Task: estimate the r²SCAN result for PdCu3Ca2Ge2P2 (C2, no. 5) (+1.6% biaxial strain in the (001) plane).
Answer: mean atomic volume 17 Å³ per atom

Q: What does r2SCAN+rVV10 give for NpCaNa2Te4 (P2/m, no. 10)?
A: The mean atomic volume is 32 Å³ per atom.

Q: What does GGA-PBEsol give for Mo3NbCN (Imm2, no. 44)?
A: The mean atomic volume is 12 Å³ per atom.

Task: estimate the r²SCAN result for GaRhLi2 (F-43m, no. 216).
Answer: mean atomic volume 13 Å³ per atom
Measurements on it find a volume of 13.72 Å³/atom (diffraction).

Task: estimate the r²SCAN result for Al3P2As (Pmm2, no. 25).
Answer: mean atomic volume 21 Å³ per atom

Task: estimate the PBE0 result for ZnMgNaBO3Br2 (R3, no. 146).
Answer: mean atomic volume 21 Å³ per atom

Task: estimate the rev-vdW-DF2 result for Ac2SiI2 (P-3m1, no. 164) (-1% biaxial strain in the (0001) plane).
Answer: mean atomic volume 40 Å³ per atom

Q: What does r²SCAN give for Ir4ScSr (F-43m, no. 216)?
A: The mean atomic volume is 18 Å³ per atom.

Task: estimate the PET-OMAD-S+D3(BJ) (machine-learned potential) result for C2H7N3O2 (P-1, no. 2) (at 1 GPa).
Answer: mean atomic volume 7 Å³ per atom
When C2H7N3O2 (P-1) at ambient pressure is measured, the volume is 7.98 Å³/atom (293 K, diffraction).

Q: What does HSE06+D3 give for InAsSe3 (Cmc21, no. 36)?
A: The mean atomic volume is 23 Å³ per atom.

Q: What does PET-OMat-S (machine-learned potential) give for L10-ordered FePt (remark: not the ground state)?
A: The mean atomic volume is 13 Å³ per atom.
In the lab, it shows a volume of 13.70 Å³/atom (diffraction).

Task: estimate the r2SCAN+rVV10 result for InTl2At3 (Immm, no. 71).
Answer: mean atomic volume 43 Å³ per atom

Task: estimate the r2SCAN+rVV10 result for SnZn3O (Pm-3m, no. 221).
Answer: mean atomic volume 15 Å³ per atom

Q: What does PET-MAD-S 1.6 (machine-learned potential) give for KSbTe2 (C2/c, no. 15)?
A: The mean atomic volume is 41 Å³ per atom.

Task: estimate the r²SCAN result for InNbSi (P4/nmm, no. 129).
Answer: mean atomic volume 19 Å³ per atom

Task: estimate the r²SCAN result for Nb5WC3N3 (P3m1).
Answer: mean atomic volume 11 Å³ per atom

Q: What does GGA-PBEsol give for Pd3Pt3Ge8 (P2/m) (P2/m order with 100% unlike pairs)?
A: The mean atomic volume is 17 Å³ per atom.

Q: What does BEEF-vdW give for ScLiK2Br6 (I4/m, no. 87)?
A: The mean atomic volume is 31 Å³ per atom.

Q: What does GGA-PBEsol give for RuWTi2N4 (P-6m2, no. 187)?
A: The mean atomic volume is 10 Å³ per atom.

Task: estimate the r2SCAN+rVV10 result for IrBi2Se5 (P-3, no. 147) (no spin).
Answer: mean atomic volume 27 Å³ per atom

Q: What does r²SCAN give for AlPt6Y2 (C2/m, no. 12) (+1.5% biaxial strain in the (001) plane)?
A: The mean atomic volume is 18 Å³ per atom.

Task: estimate the r²SCAN result for Hg3Cd3Se5Te (C2/m, no. 12).
Answer: mean atomic volume 24 Å³ per atom

Task: estimate the HSE12s result for Zn2Cd3Se3STe (Cm, no. 8) (+2% uniaxial strain along [010]).
Answer: mean atomic volume 27 Å³ per atom

Q: What does r²SCAN give for SnCoIn2 (P63/mmc, no. 194) (remark: doubtful)?
A: The mean atomic volume is 21 Å³ per atom.